{"formula": "CaRhAl4Si2", "sg": "P4/mmm", "xc": "DFT-r2SCAN", "cell volume per atom [Å3/atom]": 18}
{"formula": "Ba2GaSe3", "sg": "Immm", "xc": "DFT-r2SCAN", "cell volume per atom [Å3/atom]": 32}
{"formula": "La2NiRuO6", "sg": "P2_1/c, #14", "xc": "r²SCAN+U", "cell volume per atom [Å3/atom]": 12, "measured": "volume = 12.28 Å³/atom (diffraction)"}
{"formula": "SrSi", "sg": "Cmcm, #63", "xc": "DFT-r2SCAN", "cell volume per atom [Å3/atom]": 28}
{"formula": "IrPTe", "sg": "Pmn21", "xc": "DFT-r2SCAN", "cell volume per atom [Å3/atom]": 19}
{"formula": "MgZr2Zn6", "sg": "P6/mmm, #191", "xc": "DFT-r2SCAN", "cell volume per atom [Å3/atom]": 17}
{"formula": "AgCuGa2TeS3", "sg": "Cm, #8", "xc": "DFT-HSE06", "cell volume per atom [Å3/atom]": 22}
{"formula": "K2Na3LiI6", "sg": "C2/m, #12", "xc": "r²SCAN+rVV10", "cell volume per atom [Å3/atom]": 35}
{"formula": "La2MnFeSi4", "sg": "Amm2, #38", "xc": "DFT-r2SCAN", "cell volume per atom [Å3/atom]": 19}
{"formula": "SiCl4", "sg": "I-43m, #217", "case": "at 2 gigapascals", "xc": "r²SCAN+D4", "cell volume per atom [Å3/atom]": 27}
{"formula": "CoAl0.5Ga0.5", "sg": "Pm-3m, #221", "case": "disordered solid solution", "xc": "DFT-r2SCAN", "cell volume per atom [Å3/atom]": 11}
{"formula": "Cd3Te2Se", "sg": "Imm2, #44", "xc": "r²SCAN+rVV10", "cell volume per atom [Å3/atom]": 32}